Computed values

Within revPBE+D3, orthorhombic FeLuO$_{3}$ [Pnma] is found to have a m$_{spin}$(Fe) of 3.54 μ_B. When FeLuO3 (P63cm) is measured, the ordered moment is 2.84 μB (for Fe, at 6 K, by neutron diffraction, on a bulk sol-gel sample).